DFT results

We ran r²SCAN on Nd2Cu(SO4)2(TeO3)2 (P-1) (temp. 300 K) and found that its frequency below which phonons contribute 50% of κ_L is 42 cm-1.
When MnCr2O4 (Fd-3m) is calculated with r2SCAN+U, the V/N is 10.8 Å³ per atom. When it is measured, the volume is 10.72 Å³/atom (diffraction).
When SiF4 (C2/c) is calculated with TASK, the calculated minimum vertical band gap is 11.82 eV.
We ran r2SCAN+U on fluorite NpO2 and found that its formation energy per atom is -3.66 eV atom⁻¹. As measured, it has a formation enthalpy of -256.7 kcal/mol (298 K, oxygen bomb calorimetry).
When In2Sn4Bi (Cmmm) is calculated with r²SCAN, the calculated energy gap is 0.00 eV.
When NaBa7Fe2Ti3Nb3O24 (R3m) is calculated with PBEsol+U, the high-frequency relative permittivity is 6.21, the lowest optical phonon frequency at Γ is 91 cm-1, the highest optical phonon frequency for q → 0 including the nonanalytic term is 799 cm-1 and the mean wavenumber of the polar vibrational modes is 124 cm-1.
When Ba8Pd3Ag (R-3m) is calculated with r2SCAN+rVV10, the net magnetic moment μ is 0.06 Bohr magnetons per atom.
We ran r²SCAN on B1 YSe and found that its pressure dependence ∂ν_i/∂P of the highest-frequency vibration is 4.7 cm-1/GPa, its mode Grüneisen parameter of the highest-frequency phonon is 1.93, its lowest mode Grüneisen parameter γ_i, excluding modes below 50 cm-1 is 1.93 and its bulk modulus (K) is 84 GPa. In the lab, it shows a bulk modulus of 82 GPa (powder, high-pressure energy-dispersive XRD).
We ran r2SCAN+rVV10 with HSE06 band edges on the Te(Hg) defect in HgZn2Te3 (Cc) and found that its (2+/1+) charge transition level above the VBM is 0.08 eV, its (2+/1+) charge transition level below the CBM is 1.36 eV, its (1+/0) charge transition level above the VBM is 0.40 eV, its donor ionization energy (1+/0) is 1.04 eV, its acceptor ionization energy (0/1−) is 1.09 eV and its (0/1−) charge transition level below the CBM is 0.35 eV.
We ran rSCAN on Nb3Se2Te4 (P-6m2) (remark: doubtful: it includes the strain energy of another functional's geometry) and found that its formation energy per atom is -0.65 eV atom⁻¹.
We ran r2SCAN + spin-orbit coupling on Sr2PbTiO6 (P2_1/c) and found that its SOC-induced valence-band spin splitting is 0.00 meV, its valence-band spin-splitting coefficient α is 0.00 eV Å, its spin-splitting energy ΔE (CB) is 0.00 meV and its spin-splitting parameter α of the conduction band is 0.00 eV Å.
We ran G0W0@r2SCAN, before the exciton on Ruddlesden-Popper Sr2TiO4 and found that its one-shot GW bandgap before subtracting the exciton binding energy is 4.01 eV.
When Hf2TiInN (P4/mmm) is calculated with r²SCAN, the average net Bader charge per Hf atom is 1.22 e, the average net Bader charge per Ti atom is 1.04 e, the average net Bader charge per In atom is -1.41 e and the average net Bader charge per N atom is -2.08 e.
We ran r2SCAN+rVV10 on C3H6CdO6 (C2/c) and found that its calculated energy gap is 4.75 eV.
We ran r2SCAN with HSE06 band edges on the F(S) defect in Sr3B2S6 (C2/c) (8f position, fractional coordinates 0.22, 0.31, 0.78, synthesis conditions most favouring the defect) and found that its formation energy (E_F = E_g/2) is 1.22 eV.
We ran r²SCAN on TaMnRuSn (F-43m) (remark: may be too low, without LO-TO splitting) and found that its highest phonon frequency ω_max is 301 cm-1.
When Zr3CoNiPdAl3 (P-6) is calculated with r²SCAN, the first-neighbor distance r(Ni–Al) is 2.44 angstrom, the first-neighbor distance r(Zr–Co) is 2.65 angstrom and the first-neighbor distance r(Pd–Al) is 2.70 angstrom.
We ran r2SCAN and r2SCAN+rVV10 on HgCdS2 (P-4m2) and found that its high-frequency relative permittivity is 7.36, its vibrational part of the static dielectric constant is 7.60, its refractive index n is 2.71, its double refraction is 0.033, its optical reflectivity at photon energies below E_g is 0.213 and its electronic polarizability α_e is 16.4 Å³ per formula unit.
When Ta2PtSe2S4 (C2/m) is calculated with r2SCAN+rVV10, the energy of exfoliation is 22.8 meV Å⁻², the E_exfol/atom is 77 meV/atom, the monolayer density of states at the Fermi level is 0.13 per eV per atom, the single-layer band overlap is 0.66 eV and the monolayer work function is 5.35 eV.
When AgBiNpS4 (Imma) is calculated with r2SCAN+rVV10, the spacing between the uppermost valence band and the next one of like spin is 0.30 eV.
When ZrZnGa2 (P4/mmm) is calculated with r²SCAN, the theoretical density is 7.44 g/cc, the energy relative to competing phases is -12 meV/atom, the atomization energy per atom is 3.74 eV atom⁻¹ and the N(E_F) is 0.22 per eV per atom.
We ran r2SCAN+rVV10 on ordered ZrTe0.25S2.75 (Pm) and found that its bulk modulus B is 40 GPa.
When Ca6Cu16N (Im-3m) is calculated with r²SCAN, the bulk modulus B is 88 GPa.
When NbMo4 (R-3m) is calculated with HSE, the lowest zone-center optical phonon frequency (negative if imaginary) is 215.3 cm-1.
We ran r²SCAN on BaEr3Ir7Si7 (P4/nmm) and found that its theoretical density is 11.09 g/cc and its N(E_F) is 0.345 per eV per atom.
We ran r2SCAN+rVV10 on ScZrTe4 (P2/m) and found that its ρλ product along the least favorable axis is 43.8 ×10⁻¹⁶ Ω m².
When Zr6GaBi (Pm-3) is calculated with r²SCAN, the Re ε_r at 633 nm wavelength is -2.7 and the imaginary part of the dielectric function at 633 nm is 21.
We ran PET-OMat-S (machine-learned potential) on LaCoZn6 (P4/mmm) (remark: not the ground state) and found that its lowest zone-center optical phonon frequency (negative if imaginary) is 46.15 cm-1.
When Ca3PBr3 (I4132) is calculated with r2SCAN+rVV10 shifted to the HSE06 gap, the direct-transition absorption onset at α = 10 × 10⁴ cm⁻¹ is 3.47 eV, the α at 589 nm (direct transitions only) is 0.00 per μm and the η_max of an ideal 0.5 μm thick solar cell (direct transitions only) is 4.4 %.
We ran PBE0 on Si(Hf)-Mg(Hf) in HfO2 (Pca2_1) and found that its (2−/3−) charge transition level above the VBM is 5.53 eV.
When AlB2P3 (P3m1) (+1.5% uniaxial deformation along [0001]) is calculated with OFR2, the calculated energy gap is 0.21 eV.
We ran r2SCAN with HSE06 band edges on the Sr(Rb) defect in RbH2PO3 (P2_1/c) (Wyckoff 4e, x = 0.05, y = 0.02, z = 0.23, equilibrated with the competing phases the compound would decompose into) and found that its E_f(q = +1, E_F = E_VBM) is -3.14 eV and its E_f(q = -1, E_F = E_VBM) is 8.74 eV.